Within r2SCAN+U, FeRuO₄ (I4₁md) (at T = 600 K) is found to have a lattice thermal conductivity (kL) of 7.0 W/(m·K), a lattice contribution to thermal conductivity in the isotopically pure limit of 7.0 W/(m·K), a phonon thermal conductivity κph in grains of size 100 nm of 5.2 W/(m·K), a lattice contribution to the thermal diffusivity of 1.9 mm²/s, an isochoric volumetric heat capacity of 3.63 MJ/(m³ K) and a heat-capacity-weighted anharmonic phonon linewidth as a percentage of frequency of 4.0. BiZrNbO₆ (P3̄1c) was studied in r2SCAN shifted to the HSE06 gap, where its photon energy hν at the 1 per micron onset of direct absorption equals 3.58 eV, its computed absorption threshold measured from the band-gap energy equals 0.57 eV, its photon energy hν at the 10 per micron onset of direct absorption equals 4.19 eV, its 589 nm absorption coefficient due to k-conserving transitions equals 0.00 per μm and its ideal solar conversion efficiency of a 0.5 micron thick PV cell without phonon-assisted absorption equals 0.8 %. Within PBEsol, Mg6PtGa2 (P-62m) is found to have an E_form of -0.33 eV per atom. Within HSE06, γ-CsPbI₃ (Pnma) is found to have a unit cell dimension a of 10.81 Å, a lattice parameter b of 4.861 Å, a c lattice constant of 18.08 Å, a ρ of 5.040 g cm⁻³, an average nearest-neighbour interatomic distance of 3.340 Å and a shortest Cs–neighbor distance in the first coordination shell of 3.961 Å. In experiments on it, a = 10.45, b = 4.796, c = 17.76 Å (single crystal, 295 K, single-crystal X-ray diffraction, on the paper's own axes). Within HSE06, WMoRuCo₅ (C2) (remark: doubtful: it includes the strain energy of another functional's geometry) is found to have an energy per atom referenced to the Amm2 atomic arrangement of -1.799 meV per atom. YAu₂ (I4/mmm) was studied in r2SCAN, where its spectral position of the reflectivity minimum equals 480 nm and its dip reflectivity R_dip equals 42 %. Ga₂O(PO₄) (P1̄) (at T = 300 K) was studied in r2SCAN, where its frequency below which phonons contribute 50% of κL equals 79 1/cm and its frequency below which phonons contribute 90% of κL equals 323 1/cm. Within r2SCAN, Ba₃Ga₅ (P6₃/mmc) is found to have an average interband ε₂ between 800 and 2500 nm of 25. Within r2SCAN, M-LiTa₃O₈ (at T = 300 K) is found to have a lattice contribution to the thermal conductivity parallel to a of 2.9 W/(m·K), a LTC along the b-axis of 2.9 W/(m·K) and a κL along c of 4.3 W/(m·K). ZrTiCN (R3m) was studied in r2SCAN, where its Zr 4d electron count per atom (filled states) equals 2.6, its occupied Zr 4d band center relative to the Fermi level equals -4.16 eV, its Ti 3d electron count per atom (filled states) equals 2.5, its occupied Ti 3d band center relative to the Fermi level equals -3.61 eV, its C 2p electron count per atom (filled states) equals 3.4 and its occupied C 2p band center relative to the Fermi level equals -3.47 eV. CuAlSeS (I212121) was studied in HSE06, on the structure from r2SCAN+rVV10, where its high-frequency dielectric constant (HSE06) equals 5.93. Nb on the Ti site in orthorhombic La₂TiO₅ was studied in r2SCAN with HSE06 band edges, where its ZPL (h⁺ capture at q = 0) equals 4.26 eV, its relaxation energy for hole capture in charge state 0 equals 0.89 eV, its average vibrational quantum for hole capture by a center of charge 0 equals 77 meV, its Huang–Rhys factor (lower bound) for hole capture in the 0 charge state equals 11.6, its classical hole capture barrier from the configuration coordinate diagram (initial charge 0) equals 3.19 eV and its luminescence peak if a centre of charge 0 captures a hole radiatively equals 3.37 eV. Within HSE06, TiCoNi2Ge2 (P4mm) (on the lattice of TiPdNi2Ge2) is found to have a computed band gap of 0.00 eV. BaCoGa₆ (P4/mmm) was studied in r2SCAN, where its logarithmic volume derivative of the magnetic moment equals 1.25 and its bulk modulus of elasticity equals 66.2 GPa. Within r2SCAN+U, BaCuFeAmO₅ (P4mm) is found to have a magnetic moment of 0.00 μ_B/atom. BiCuOSe (P4/nmm) was studied in r2SCAN, where its Pugh's ratio B/G equals 2.59, its longitudinal sound velocity equals 3.85 km/s, its transverse sound velocity equals 1.94 km/s, its average speed of sound equals 2.18 km/s, its Debye temperature equals 251 K and its minimum lattice thermal conductivity equals 0.64 W/(m·K). Experimentally, BiCuOSe (P4/nmm) has a longitudinal speed of sound of 3290 m/s, a transverse speed of sound of 1900 m/s, or 1.9 km/s (298 K), a mean speed of sound of 2.107 km/s (polycrystal, 295 K, Debye average of ultrasonic speeds) and a Debye temperature of 243 K (from elastic constants).